First-principles data

r²SCAN predicts that AgSbS [C2/m] (at 3 GPa) (remark: without LO-TO splitting) has a highest zone-center phonon frequency of 297 cm-1.

r²SCAN gives C on Ga's site next to Li on Ga's site in wurtzite GaN [P63mc] a transition level above valence band (+1/0) of -0.03 eV and a transition level above valence band (0/-1) of 0.85 eV.

r²SCAN+rVV10 predicts that cubic Rb2NaTmCl6 [Fm-3m] has a volume of 28.6 Å³/atom. When Rb2NaTmCl6 (P4/nbm) is measured, the volume is 29.38 Å³/atom (diffraction).

r²SCAN predicts that orthorhombic Y2SiAs [Cmcm] has a states at the Fermi level of 0.28 per eV per atom.

r²SCAN gives cubic ScRhNiZn [F-43m] a mean Fermi velocity of 3.447 10⁵ m/s, a Drude plasma energy (mean over directions) of 3.756 eV and a resistivity times mean free path, ρλ (mean over directions) of 13.56 10⁻¹⁶ Ω m².

r²SCAN predicts that Pd12GaBi3 [P4/mmm] has a plasma frequency of 3.10 eV, a rms Fermi velocity of 3.52 ×10⁵ m/s, a resistivity times mean free path of 20.3 ×10⁻¹⁶ Ω m², a lowest plasma frequency of 2.41 eV, a highest plasma frequency of 3.40 eV and a resistivity times mean free path along best axis of 17.1 ×10⁻¹⁶ Ω m².

r²SCAN predicts that tetragonal Hf2WAu [P4/mmm] has a unscreened plasma energy of free electrons of 4.92 eV, a least unscreened plasma energy over polarisations of 4.60 eV, a lowest plasmon of 14.80 eV, a sunlight absorbed by an opaque piece of 44 %, a daylight through a 10 nm film of 26 % and a width of hyperbolic range of 0.00 eV.

r²SCAN+rVV10 gives CaSe(100) covered by LaZn5(10-10) (remark: this method failed a lab check: work of separation) a work of separation of 0.92 J/m².

r²SCAN+rVV10 gives rhombohedral SrBi2As2 [R-3m] a resistivity times mean free path along worst axis of 146 ×10⁻¹⁶ Ω m².

r²SCAN+rVV10 predicts that rhombohedral Pb7SeBr12 [R-3] has a mean Bader charge (Pb) of 1.16 e, a mean Bader charge (Se) of -0.98 e and a mean Bader charge (Br) of -0.60 e.

PBEsol+DMFT gives A15 Ti3Pt a largest lasting moment of a d shell in the paramagnet of 0.208 μB, a largest instantaneous moment of a d shell of 1.642 μB and a mass enhancement of the quasiparticles of 1.208.

r²SCAN gives orthorhombic MgZnS2 [Pmn21] a calculated non-polar reference's band gap of 1.79 eV.

r²SCAN gives orthorhombic Sr3Ag4Sn4 [Immm] an absorption of a small sphere in water (400 to 700 nm) of 15 μm²/μm³ and an absorption of a small sphere in water (700 to 1350 nm) of 11 μm²/μm³.

rVV10 gives C5H6N2O4 [P-1] (at 3 GPa) (remark: doubtful) a mean electron effective mass of 2.61 m_e.

GGA-PBEsol predicts that tetragonal BaPtRuGe2 [I-4m2] has a formation energy of -0.63 eV/atom.

r²SCAN+SOC predicts that hexagonal ZnIn2S4 [P-3m1] has a valence spin splitting of 0.00 meV, a valence spin splitting coefficient α of 0.00 eV Å, a conduction spin splitting of 0.00 meV and a conduction spin splitting coefficient α of 0.00 eV Å.